{"formula": "ordered Sc₀.₂₅Ga₀.₇₅N", "sg": "Cm", "case": "Si on the Ga site, Wyckoff 2a (0.5, 0, 0.49), at the chemical potential limit that most favors the defect", "xc": "r2SCAN with HSE06 band edges", "remark": "further charges may be stable", "formation energy with the Fermi level at midgap [eV]": -0.84}
{"formula": "Ca₂MgSe₃", "sg": "Cc", "xc": "vdW-DF-cx", "average volume per atom [Å³ per atom]": 32.2}
{"formula": "YZnPO", "sg": "R3̄m", "case": "P monovacancy", "xc": "DFT-HSE06", "charge-state transition level (2−/3−) referenced to the VBM [eV]": 1.48, "charge-state transition level (2−/3−) under the CBM [eV]": 0.57}
{"formula": "Ca₄Bi₂S", "sg": "I4/mmm", "xc": "r2SCAN+rVV10", "NN Ca–S separation [angstrom]": 2.58, "NN Ca–Bi separation [angstrom]": 3.15}
{"formula": "LaMn₄Se₈", "sg": "R3̄m", "xc": "r2SCAN+rVV10", "⟨V_Bader⟩(La) [Å3]": 23.0, "⟨V_Bader⟩(Mn) [Å3]": 10.9, "⟨V_Bader⟩(Se) [Å3]": 32.7}
{"formula": "Sc₃NiCu₂", "sg": "Cmmm", "case": "external pressure of 6 GPa", "xc": "CHGNet 0.3.0 (machine-learned potential)", "lowest zone-center optical phonon frequency (negative if imaginary) [cm⁻¹]": 37.97}
{"formula": "Ba3Pd3Cu", "sg": "C2/m", "xc": "DFT-r2SCAN", "unscreened plasma frequency [eV]": 2.50, "root mean square (RMS) electron velocity on the Fermi surface [×10⁵ m/s]": 4.57, "ρ_0λ product [×10⁻¹⁶ Ω m²]": 39.0, "lowest plasma frequency ω_p [eV]": 2.13, "plasma frequency along the direction where it is highest [eV]": 2.98, "product of resistivity and electron mean free path along the most favourable axis [×10⁻¹⁶ Ω m²]": 29.5}
{"formula": "SrAg2GeSe2S2", "sg": "C2", "xc": "DFT-HSE06", "electronic part of the relative permittivity (ε_el)": 6.16, "refraction index": 2.48, "refractive index anisotropy (Δn)": 0.253, "reflectance R (hν < E_g)": 0.181, "α_el [Å³ per formula unit]": 29.2}
{"formula": "ilmenite-type zinc metagermanate", "sg": "R3̄", "case": "Ca in an interstitial position", "xc": "r2SCAN, against HSE06's band edges", "deepest defect energy level (above the VBM or below the CBM, whichever is closer) [eV]": 0.43}
{"formula": "CaLaPdSn₂", "sg": "C2/m", "xc": "DFT-r2SCAN", "EFG V_zz (Ca) [×10²¹ V/m²]": 0.85, "quadrupole asymmetry parameter for calcium": 0.99, "absolute value of the nuclear quadrupole coupling constant of calcium [MHz]": 0.836, "highest pure quadrupole resonance frequency of calcium [MHz]": 0.160, "EFG V_zz (La) [×10²¹ V/m²]": 5.16, "quadrupole asymmetry parameter for lanthanum": 0.14}
{"formula": "defect chalcopyrite CdGa2S4", "sg": "I-4", "xc": "DFT-r2SCAN", "average volume per atom [Å³ per atom]": 22.8, "measured": "volume = 22.37 Å³/atom (diffraction)"}
{"formula": "Hf₂Mn₃Si", "sg": "C2/m", "xc": "DFT-r2SCAN", "Hf magnetic moment [μB]": -0.26}
{"formula": "Ti₂Rh₃", "sg": "I4/mmm", "xc": "DFT-r2SCAN", "CIELAB lightness L*": 76, "a* coordinate in CIELAB color space": -1, "b* coordinate in CIELAB colour space": -2, "colour coordinate C* (CIELAB)": 3}
{"formula": "RbZn(HSeO₃)₂Br", "sg": "P2/c", "case": "n-type carriers", "xc": "r2SCAN with spin–orbit coupling", "Seebeck coefficient (1e+18 cm⁻³ doping, 300 K) [uV/K]": -526, "Seebeck coefficient (1e+19 cm⁻³ doping, 300 K) [uV/K]": -330, "Seebeck coefficient (1e+20 cm⁻³ doping, 300 K) [uV/K]": -154, "Seebeck coefficient (1e+21 cm⁻³ doping, 300 K) [uV/K]": -68}
{"formula": "Fe3Pt2", "sg": "I4/mmm", "xc": "DFT-PBEsol", "max. atomic spin moment m_s [μB]": 2.690, "MAE per atom (> 0 for easy axis) [meV atom⁻¹]": -0.439, "magneto-crystalline anisotropy energy (MAE) per volume (positive values favour an easy axis) [MJ/m³]": -5.477, "orbital contribution to the magnetic moment of the most magnetic element [μB]": 0.042}
{"formula": "V₂CSe₂", "sg": "R3̄m", "case": "using the Nb₂CSe₂ cell parameters", "xc": "HSE06+D3(BJ)", "calculated E_g [eV]": 0.00}
{"formula": "FeCo₃Pt", "sg": "P2₁/m", "xc": "DFT-r2SCAN", "ρλ product along the least favorable axis [×10⁻¹⁶ Ω m²]": 13.0, "transport spin polarization [%]": 66}
{"formula": "PdTeI₂", "sg": "P1̄", "xc": "r2SCAN+rVV10", "4d orbital population per Pd atom (occupied states)": 9.1, "barycentre of the filled part of the Pd 4d band referenced to the valence band edge E_v [eV]": -3.07, "5s orbital population per Te atom (occupied states)": 1.9, "barycentre of the filled part of the Te 5s band referenced to the valence band edge E_v [eV]": -11.67, "5p orbital population per Te atom (occupied states)": 3.8, "barycentre of the filled part of the Te 5p band referenced to the valence band edge E_v [eV]": -3.81}
{"formula": "GdC₂ (gadolinium dicarbide)", "sg": "C2/c", "xc": "DFT-HSE06", "lowest zone-center optical phonon frequency (negative if imaginary) [cm⁻¹]": 83.62}
{"formula": "Ba4GdPt3O12", "sg": "C2/m", "xc": "DFT-r2SCAN", "average volume per atom [Å³ per atom]": 15.3}
{"formula": "Er₅Mo₂O₁₂", "sg": "C2", "xc": "r2SCAN+U", "electron band mass [m_0]": 3.00}
{"formula": "NaBa₃TaO₆", "sg": "R3̄c", "case": "n-type carriers", "xc": "HSE06 with spin–orbit coupling", "highest power factor normalised by the relaxation time at 300 K [×10¹⁰ W/(m K² s)]": 14, "highest power factor normalised by the relaxation time at 600 K [×10¹⁰ W/(m K² s)]": 27, "highest power factor normalised by the relaxation time at 900 K [×10¹⁰ W/(m K² s)]": 32}
{"formula": "alpha-gallium nitride", "case": "Be–Ca defect pair (Beᵢ–Ca_Ga)", "xc": "DFT-HSE06", "remark": "shallow levels aren't counted", "only thermodynamically stable charge state [e]": 1}
{"formula": "Mg3La3Au2In", "sg": "P-62m", "case": "(10-10) surface, 19.6 Å film", "xc": "MS-B86bl", "remark": "doubtful: it includes the strain energy of another functional's geometry", "surface formation energy [J/m^2]": 0.97}